DFT results

Formula, Symmetry, Case, Theory, Remark, Result, observed
ZnSe, -, -, r2SCAN+rVV10, -, shear modulus of elasticity 30 GPa; elastic modulus 78 GPa, "shear modulus = 29.1 GPa, Young's modulus = 70.3 GPa (polycrystal, CVD material)"
Ni₂NbTaB₂, Amm2, -, r2SCAN meta-GGA, -, reflectivity for light of wavelength 450 nm 52 %; reflectivity for light of wavelength 550 nm 54 %; reflectivity for light of wavelength 633 nm 55 %; reflectivity for light of wavelength 650 nm 55 %, -
V₂ZrTe₆, C2/m, -, r2SCAN+rVV10, -, Zr local moment 0.07 μB; V local moment 1.73 μB, -
SnF₂, P3̄m1, -, r2SCAN+rVV10, -, principal component of the electric field gradient at the fluorine site 9.69 ×10²¹ V/m²; EFG asymmetry (F) 0.22, -
Al₂GaY₅, I4/mcm, -, r2SCAN meta-GGA, -, plasma frequency 1.90 eV; RMS Fermi velocity 2.35 ×10⁵ m/s; resistivity–mean free path product (ρλ) 35.3 ×10⁻¹⁶ Ω m²; lowest plasma frequency ωp 1.39 eV; Drude plasma energy (maximum over directions) 2.11 eV; ρλ along the most favorable axis 29.0 ×10⁻¹⁶ Ω m², -
TiInBa₂S₅, Cmc2₁, T = 600 K, r2SCAN+rVV10, -, phonon thermal conductivity in the a direction inside one 100 nm grain 1.0 W/mK; b-axis lattice thermal conductivity of a single 100 nm grain 0.53 W/mK; grain-interior phonon thermal conductivity parallel to c at 100 nm grain size 0.61 W/mK, -
C₁₀H₂₆IKN₂O₆, P1̄, -, r2SCAN+rVV10, -, "electron density-of-states effective mass 4.1 m0; conduction-band effective DOS at 300 K 2.1e+20 per cm³; energy separation to the next conduction band 0.00 eV; effective mass of holes 15 m0; m*_DOS,h 14 m0; effective density of states at the valence band edge at 300 K 1.3e+21 per cm³", -
forsterite (Mg2SiO4), Pnma, -, r2SCAN+D3, -, formation energy from the elements -3.12 eV atom⁻¹, formation enthalpy = -3.22 eV/atom (forsterite)
w-BN, P63mc, "N vacancy, in the growth that favours it most", r2SCAN with HSE06 band edges, further charges may be stable, "defect formation energy ΔHD,q (q = +3, EF = EV) 0.16 eV; defect formation energy ΔHD,q (q = +2, EF = EV) 0.57 eV; defect formation energy ΔHD,q (q = +1, EF = EV) 1.19 eV; defect formation energy ΔHD,q (q = 0, EF = EV) 5.56 eV; defect formation energy ΔHD,q (q = -1, EF = EV) 10.24 eV; defect formation energy ΔHD,q (q = -2, EF = EV) 14.39 eV", -
PdBaO₂, Cmcm, -, r2SCAN meta-GGA, -, static dielectric constant κ 9.8, -
Al₃GaIn₄P₈, I4̄m2, -, PET-MAD-S 1.6+D3(BJ) (machine-learned potential), -, "softest optical mode frequency at q = 0 (negative if unstable) 54.90 cm^-1; κl,avg (300 K) 28.42 W/mK; κL perpendicular to c at 300 K 29.54 W/mK; c-axis lattice thermal conductivity at 300 K 26.18 W/mK; average lattice thermal conductivity of the isotopically pure crystal at 300 K 28.59 W/mK", -
amorphous Ta₀.₄₃Zr₀.₃₈Ti₀.₁₉O₂.₂₁, -, -, r2SCAN+rVV10, a learned potential made the glass, "minimum thermal conductivity κ_min at 300 K from the Cahill model 0.91 W/mK; κ_min (Cahill-Pohl, high-T limit) 1.0 W/mK; longitudinal wave velocity 4.76 km s⁻¹; shear sound velocity 2.50 km s⁻¹", -
YSi₂ (001) [I4₁/amd] on top of CdS (110) [F4̄3m], -, -, r2SCAN+rVV10 with HSE06 band edges, this method failed a lab check: a barrier's change between two metals on one substrate, n-type barrier height 0.124 eV; p-type barrier height 1.99 eV, -
CuAu₃, C2/m, "Hg_Au defect (site 2 of 3), 1 out of 24", HISS, -, density of states within about 0.4 eV of the Fermi energy 0.236 states/eV per atom, -
Co₂Sc₇S₂, Imm2, -, r2SCAN meta-GGA, -, ρ × λ (worst axis) 86.0 ×10⁻¹⁶ Ω m², -
Cu (111) [Fm3̄m]/ZnO (0001)A [P6₃mc] stack, -, -, r2SCAN+rVV10, -, shortest nearest-neighbor distance across the interface 1.96 angstrom; interface dipole potential -0.238 eV, -
chalcopyrite SnCdAs₂, -, "(110) biaxial strain, ε∥ = +1.6%, ε⊥ = 0", DFT-LDA, -, energy difference ΔE with respect to the unstrained lattice 5.769 meV atom⁻¹; half-trace of the in-plane stress tensor (compression negative) 2.051 GPa, -
1L-PtSe₂ contacted by VSe₂, -, -, r2SCAN+rVV10, -, unrelaxed W_sep 0.292 J/m²; interlayer distance 3.344 angstrom; contact work function 5.209 eV; ΔE_vac on adding the sheet -0.083 eV, -
TaO2At, Cmcm, -, r2SCAN+rVV10, -, E_hull 0.0 meV atom⁻¹; volumetric mass density 8.90 g cm⁻³; ΔEf with SOC -2.241 eV atom⁻¹, -
PdCdF₆, R3̄, holes in the valence band, r2SCAN + SOC, "The holes are so heavy that they may hop rather than move in bands, which the calculation assumes", Seebeck coefficient α for a doping density of 1e+18/cm³ at 300 K 775 uV/K; Seebeck coefficient α for a doping density of 1e+19/cm³ at 300 K 576 uV/K; Seebeck coefficient α for a doping density of 1e+20/cm³ at 300 K 379 uV/K; Seebeck coefficient α for a doping density of 1e+21/cm³ at 300 K 187 uV/K, -
Rh3IrZn2, P4/mmm, -, r2SCAN meta-GGA, -, rhodium 4d occupation number per atom 8.5; DOS-weighted average of E − EF over occupied Rh 4d states -2.63 eV; iridium 5d occupation number per atom 7.8; DOS-weighted average of E − EF over occupied Ir 5d states -3.74 eV; zinc 3d occupation number per atom 10; DOS-weighted average of E − EF over occupied Zn 3d states -7.15 eV, -
Zn4B6O13, I-43m, "Cl on O's site, site 2a at 0 0 0", r2SCAN with HSE06 band edges, further charges may be stable, transition level (+1/-1) above Ev 4.98 eV, -
YNiZn3, P21/m, -, r2SCAN meta-GGA, -, imaginary part of the interband dielectric function at 3 eV 7.8; imaginary part of the interband dielectric function at 5 eV 6.7, -
Al₃ZnPd₂Hf₃, P6̄2m, -, r2SCAN meta-GGA, -, DOS at the Fermi level 0.44 per eV per atom, -
ZrCoAu, Cmcm, -, r2SCAN meta-GGA, -, plasma frequency 2.81 eV; RMS Fermi velocity 3.40 ×10⁵ m/s; resistivity–mean free path product (ρλ) 23.8 ×10⁻¹⁶ Ω m²; lowest plasma frequency ωp 1.75 eV; Drude plasma energy (maximum over directions) 3.83 eV; ρλ along the most favorable axis 14.0 ×10⁻¹⁶ Ω m², -
PdNi₈S₈, Fm3̄m, -, "PBEsol+DMFT at 600 K with a fixed double counting, paramagnetic", -, band gap of the paramagnetic state from DMFT 0.0 eV; m*/m_band (DMFT) 1.30; Sommerfeld coefficient γ per formula unit from DMFT 51.6 mJ/(mol K²); maximum DMFT instantaneous local moment √⟨m_z²⟩ 1.08 μB; largest screened local moment along one axis from paramagnetic DMFT 0.10 μB, -
ZnAu₂Ni, P4mm, -, DFT (PBEsol), -, softest optical mode frequency at q = 0 (negative if unstable) 70.81 cm^-1, -
NdZnGa3, I4mm, -, PBEsol with the coupling to phonons, -, Sommerfeld constant γ 3.08 mJ/(mol K²), -
K₂CsSb₂Br₉, P3̄m1, -, r2SCAN+rVV10, -, hole effective mass in the ab plane 1.9 m0; hole effective mass along the c axis 0.34 m0, -
KCrOsO6, P312, -, r2SCAN meta-GGA, -, E(VB) − E(VB−1) in the spin channel of the valence-band maximum 0.27 eV, -
AlInAu₂La, P4/nmm, -, r2SCAN meta-GGA, -, shear modulus of elasticity 31.0 GPa; elastic modulus 83.8 GPa; Poisson's ratio ν 0.35; volumetric mass density 10 g cm⁻³; inverse volume compressibility 94.1 GPa; universal anisotropy index (5G_V/GR + KV/KR − 6) 0.44, -
SrTeO₃, C2, -, r2SCAN meta-GGA, -, C11 63.3 GPa; C12 21.7 GPa; C13 23.9 GPa; C22 87.6 GPa; C23 26.8 GPa; C33 48.7 GPa, -